Within Tersoff (force field), zinc-blende ZnO ((111) plane strained biaxially by +4.5%) is found to have a volume of 12.2 Å³ per atom. As measured, unstrained ZnO (P63mc) has a volume of 11.80 Å³/atom (diffraction).

Within DFT-LDA, LiNO3 (R-3c, no. 167) is found to have a volume of 8.7 Å³ per atom.

SrPbTi2O6 (Fm-3m, no. 225) (uniaxial [111] strain of +0.75%) was studied in GGA-PBE, where its volume equals 12.4 Å³ per atom.

Within PET-OMAD-S (machine-learned potential), fluorite-type BaCl2 is found to have a volume of 31.7 Å³ per atom. As measured, it has a volume of 32.95 Å³/atom (diffraction).

HoInS3 (R32, no. 155) was studied in r²SCAN+rVV10, where its volume equals 23.4 Å³ per atom.

Within r²SCAN, Rb2As3 (Fmmm, no. 69) is found to have a volume of 35.8 Å³ per atom.

Within r²SCAN+rVV10, RbIrPb3 (P63/mmc, no. 194) is found to have a volume of 29.6 Å³ per atom.

Within LDA+SOC, CsAu (Pm-3m, no. 221) (pressure: 4.5 GPa) is found to have a volume of 28.7 Å³ per atom. In the lab, CsAu (Pm-3m) at ambient pressure shows a volume of 38.71 Å³/atom (diffraction).

Within r²SCAN, NaCuZrSe3 (Pnma, no. 62) is found to have a volume of 22.5 Å³ per atom.

Within r²SCAN+rVV10, Ba2BiNbO6 (R-3, no. 148) is found to have a volume of 15.6 Å³ per atom.

Within HSE, Na2ZnS2 (Ibam) is found to have a volume of 21.3 Å³ per atom.

Within r²SCAN, Rb2AuI (P4/mmm, no. 123) is found to have a volume of 39.2 Å³ per atom.